DFT results

Formula & Symmetry & System & Functional & Result & experiment \\
\hline
W2AgPt & Pmm2 & - & PET-OMAD-S (machine-learned potential) & frequency of the lowest Γ-point optical mode (negative values denote imaginary frequencies) 56.74 1/cm & - \\
HfGeO$_4$ & Cmmm, orthorhombic & - & PET-OMat-S (machine-learned potential) & frequency of the lowest Γ-point optical mode (negative values denote imaginary frequencies) 113.9 1/cm & - \\
TiAgAl & I4mm & - & r2SCAN meta-GGA & frequency of the lowest Γ-point optical mode (negative values denote imaginary frequencies) 130.3 1/cm & - \\
CaMg$_2$N$_2$ & P$\bar{3}$m1, trigonal & - & CHGNet 0.3.0+D3(BJ) (machine-learned potential) & frequency of the lowest Γ-point optical mode (negative values denote imaginary frequencies) 113.2 1/cm & - \\
α-Ti & - & biaxially strained by -2.4% in the (0001) plane & GFN1-xTB (tight binding) & frequency of the lowest Γ-point optical mode (negative values denote imaginary frequencies) 147.8 1/cm & - \\
Ba2N & R-3m & +2% biaxial strain in the (0001) plane & DFT (PBEsol) & frequency of the lowest Γ-point optical mode (negative values denote imaginary frequencies) 58.73 1/cm & - \\
NiAs-type PtSn & P63/mmc & at 2 GPa & optB88-vdW & frequency of the lowest Γ-point optical mode (negative values denote imaginary frequencies) 69.62 1/cm & - \\
Cu$_2$InGaO$_4$ & R$\bar{3}$m, rhombohedral & - & PET-OMat-S+D3(BJ) (machine-learned potential) & frequency of the lowest Γ-point optical mode (negative values denote imaginary frequencies) 37.31 1/cm & - \\
hexagonal close-packed Lu & - & - & r2SCAN meta-GGA & frequency of the lowest Γ-point optical mode (negative values denote imaginary frequencies) 68.83 1/cm; basal-plane resistivity due to electron-phonon scattering at 300 K 72.81 μΩ-cm; phonon-limited resistivity along the c axis at 300 K 31.37 μΩ-cm; λ$_{ep}$ 0.655; conduction-electron mean free path at 300 K 2.300 nm & resistivity = 76.6 μΩ cm (in the basal plane, 295 K, handbook value), resistivity = 34.7 μΩ cm (along c, 295 K, handbook value), electron–phonon coupling constant = 0.31 \\
α-CaF$_2$ & - & - & DFT (PBEsol) & frequency of the lowest Γ-point optical mode (negative values denote imaginary frequencies) 254.0 1/cm; orientation-averaged phonon thermal conductivity at 300 K 9.562 W/(m K); directionally averaged lattice thermal conductivity at 300 K without isotope scattering 9.609 W/(m K) & thermal conductivity = 9.5 W/(m K) (fluorite, 298 K, natural) \\
MgCaAl$_4$O$_8$ & F$\bar{4}$3m, cubic & - & DFT (PBEsol) & frequency of the lowest Γ-point optical mode (negative values denote imaginary frequencies) 236.9 1/cm; average high-frequency dielectric constant 3.252; orientationally averaged refractive index in the long-wavelength limit 1.803; n$_e$ − n$_o$ 0.000 & - \\
TaVN2 & P-6m2 & - & DFT (PBEsol) & frequency of the lowest Γ-point optical mode (negative values denote imaginary frequencies) 229.7 1/cm & - \\
WMoTe$_4$ & Cm, monoclinic & - & PET-OMat-S+D3(BJ) (machine-learned potential) & frequency of the lowest Γ-point optical mode (negative values denote imaginary frequencies) 75.18 1/cm & - \\
CdCl$_2$ & R$\bar{3}$m, rhombohedral & - & PBE+D3(BJ) & frequency of the lowest Γ-point optical mode (negative values denote imaginary frequencies) 125.7 1/cm; orientation-averaged phonon thermal conductivity at 300 K 2.344 W/(m K); phonon thermal conductivity κ$_{ph}$ in the plane normal to c at 300 K 3.101 W/(m K); directionally averaged lattice thermal conductivity at 300 K without isotope scattering 2.360 W/(m K) & - \\
Ca$_2$N & R$\bar{3}$m, rhombohedral & - & DFT (PBEsol) & frequency of the lowest Γ-point optical mode (negative values denote imaginary frequencies) 170.8 1/cm & - \\
cubic ReO$_3$ & - & [110] axis strained uniaxially by -2.25% & PET-OMAD-S (machine-learned potential) & frequency of the lowest Γ-point optical mode (negative values denote imaginary frequencies) 341.1 1/cm & - \\
double perovskite Ba2CdWO6 & Fm-3m & - & DFT (PBEsol) & frequency of the lowest Γ-point optical mode (negative values denote imaginary frequencies) -106.0 1/cm & - \\
CoCuAl$_2$ & Fm$\bar{3}$m, cubic & - & DFT-LDA & frequency of the lowest Γ-point optical mode (negative values denote imaginary frequencies) 162.6 1/cm & - \\
Ti2NbCN2 & I4/mmm & - & PET-MAD-S 1.6 (machine-learned potential) & frequency of the lowest Γ-point optical mode (negative values denote imaginary frequencies) 170.9 1/cm & - \\
K$_4$ZnAs$_2$ & R$\bar{3}$m, rhombohedral & biaxially strained by +1% in the (0001) plane & DFT (PBEsol) & frequency of the lowest Γ-point optical mode (negative values denote imaginary frequencies) 35.07 1/cm; orientation-averaged phonon thermal conductivity at 300 K 0.939 W/(m K); phonon thermal conductivity κ$_{ph}$ in the plane normal to c at 300 K 1.015 W/(m K); κ$_L$ along the c axis at 300 K 0.786 W/(m K); directionally averaged lattice thermal conductivity at 300 K without isotope scattering 0.941 W/(m K) & - \\
HfTiN & Pmn2$_1$, orthorhombic & - & DFT (PBEsol) & frequency of the lowest Γ-point optical mode (negative values denote imaginary frequencies) 57.73 1/cm; λ$_{ep}$ 0.419; conduction-electron mean free path at 300 K 5.143 nm & - \\
ScY$_2$AlN$_4$ & Cmmm, orthorhombic & fixed ScIn$_2$AlN$_4$ cell & DFT (PBEsol) & frequency of the lowest Γ-point optical mode (negative values denote imaginary frequencies) -229.9 1/cm & - \\
hexagonal MoP & - & biaxially strained by +4.5% in the (10$\bar{1}$0) plane & DFT (PBEsol) & frequency of the lowest Γ-point optical mode (negative values denote imaginary frequencies) 353.8 1/cm; λ$_{ep}$ 0.352; conduction-electron mean free path at 300 K 7.619 nm & - \\
ZnCu$_2$Ge & Fm$\bar{3}$m, cubic & - & PET-OMat-S (machine-learned potential) & frequency of the lowest Γ-point optical mode (negative values denote imaginary frequencies) 91.44 1/cm & - \\
B2 MgAu & Pm$\bar{3}$m, cubic & [001] axis strained uniaxially by -0.8% & EAM (force field) & frequency of the lowest Γ-point optical mode (negative values denote imaginary frequencies) 252.5 1/cm & - \\
TaMoN$_2$ & Imm2, orthorhombic & - & SevenNet-0 (machine-learned potential) & frequency of the lowest Γ-point optical mode (negative values denote imaginary frequencies) 122.4 1/cm & - \\
TiWCo6 & P-6m2 & - & DFT (PBEsol) & frequency of the lowest Γ-point optical mode (negative values denote imaginary frequencies) 133.0 1/cm; basal-plane resistivity due to electron-phonon scattering at 300 K 14.61 μΩ-cm; phonon-limited resistivity along the c axis at 300 K 10.81 μΩ-cm; λ$_{ep}$ 0.203; conduction-electron mean free path at 300 K 8.126 nm & - \\
ScGaN$_2$ & R$\bar{3}$m, rhombohedral & fixed ScInN$_2$ cell & DFT (PBEsol) & frequency of the lowest Γ-point optical mode (negative values denote imaginary frequencies) 27.52 1/cm & - \\
L12 LaPd3 & Pm-3m & -3.6% biaxial strain in the (001) plane, other dimensions held & r2SCAN meta-GGA & frequency of the lowest Γ-point optical mode (negative values denote imaginary frequencies) 106.0 1/cm & - \\
NbW$_3$ & Pm$\bar{3}$m, cubic & - & DFT (PBEsol) & frequency of the lowest Γ-point optical mode (negative values denote imaginary frequencies) 102.7 1/cm & - \\
Hf$_4$Mo$_2$CN$_5$ & P$\bar{3}$m1, trigonal & - & PET-OMAD-S (machine-learned potential) & frequency of the lowest Γ-point optical mode (negative values denote imaginary frequencies) 52.96 1/cm & - \\
InGaO$_3$ & Cm, monoclinic & - & r2SCAN meta-GGA & frequency of the lowest Γ-point optical mode (negative values denote imaginary frequencies) 38.45 1/cm & - \\